Task: estimate the r²SCAN with HSE06 band edges result for the Li_Ca defect in Ca3 Hf1 N6 Zr2 [C2/m, #12] (2a site, fractional coordinates 0, 0, 0, growth limit where the defect forms most readily).
Answer: midgap formation energy 1.06 eV

Task: estimate the r²SCAN+rVV10 result for I-4 Ni3P(110) on F-43m AlSb(110).
Answer: smallest cross-interface atomic separation 2.35 Å and interface dipole 0.43 eV

Task: estimate the r²SCAN result for wilkmanite (Ni3Se4) [C2/m].
Answer: shear modulus μ 37 GPa and elastic modulus (E) 96 GPa

Q: What does r²SCAN+U+rVV10 give for Cl6 Fr3 Ti1 [C2/c, #15]?
A: The ⟨q_Bader⟩(Fr) is 0.89 e, the ⟨q_Bader⟩(Ti) is 1.94 e and the ⟨q_Bader⟩(Cl) is -0.77 e.

Task: estimate the r²SCAN + spin-orbit coupling result for Sc1 Se4 Tl1 [P4/nbm, #125].
Answer: r2SCAN-calculated gap including spin-orbit effects 0.35 eV

Q: What does r²SCAN+U give for F6 Ni2 Pd1 [P42/mnm, #136]?
A: The mass density is 5.16 g/cm^3 and the decomposition energy (negative if stable) is 16 meV/atom.

When YH2 (Fm-3m) is measured, the plasma energy is 4.45 eV (film, ellipsometry).
Task: estimate the r²SCAN result for delta-yttrium dihydride.
Answer: bare Drude plasma energy 4.74 eV, position of the lowest plasmon resonance 1.67 eV, interband absorption onset energy 2.03 eV, transparency bandwidth above the plasmon resonance 0.36 eV, solar absorptance of an opaque sample 49 % and T_vis of a 10 nm film 67 %

Q: What does r²SCAN give for the (110) surface of CrB-type VB [Cmcm] (ending in V over B)?
A: The work function Φ is 2.99 eV.

Q: What does r²SCAN+rVV10 and HSE06 give for MgMnGa4Se8 [P-4]?
A: The stiffness matrix element C11 is 58.1 GPa, the stiffness matrix element C12 is 26.7 GPa, the stiffness matrix element C13 is 35.5 GPa, the stiffness matrix element C33 is 60.4 GPa, the stiffness matrix element C44 is 33.3 GPa and the stiffness matrix element C66 is 26.9 GPa.

Q: What does r²SCAN give for Au1 Ba3 Pt1 [Cmmm, #65]?
A: The Ba 5p orbital occupancy per atom is 6.0, the normalized first moment of the occupied Ba 5p projected density of states about EF is -14.26 eV, the Pt 5d orbital occupancy per atom is 9.5, the normalized first moment of the occupied Pt 5d projected density of states about EF is -3.03 eV, the Au 5d orbital occupancy per atom is 9.9 and the normalized first moment of the occupied Au 5d projected density of states about EF is -4.42 eV.

Q: What does GGA-PBEsol give for Li3TaS3Te [R3m]?
A: The lowest zone-center optical phonon frequency (negative if imaginary) is 54.46 cm^-1, the ε∞ (isotropic average) is 3.493, the zero-frequency electronic refractive index (directional average) is 1.869 and the refractive index difference ne − no is 0.088.

Task: estimate the PET-OMat-S (machine-learned potential) result for Ge1 In1 Mn2 [I4mm, #107].
Answer: lowest zone-center optical phonon frequency (negative if imaginary) 77.66 cm^-1

Q: What does OFR2 give for chalcopyrite ZGP?
A: The elastic tensor component C33 is 130 GPa, the elastic tensor component C44 is 67.8 GPa and the elastic tensor component C66 is 67.2 GPa.

Q: What does HSE give for interstitial N in β-Ga2O3 [C2/m] (remark: further charges may be stable)?
A: The E_ZPL (electron capture, initial charge +1) is 2.12 eV, the Franck–Condon relaxation energy on electron trapping by the +1 charge state is 1.54 eV, the average vibrational quantum for electron capture by a centre of charge +1 is 102 meV, the lower limit of the Huang-Rhys parameter for electron capture at q = +1 is 15.1 and the classical ΔEb for nonradiative electron capture at charge +1 is 0.05 eV.

Task: estimate the HSE06+D3 result for MnV2O4 [Fd-3m] (remark: D3 may have made this false).
Answer: calculated direct gap Eg^dir 2.64 eV

Task: estimate the PET-OMAD-S (machine-learned potential) result for ZrAgAl [P-62m] (remark: without LO-TO splitting).
Answer: maximum zone-center phonon frequency (no LO-TO splitting) 313 cm^-1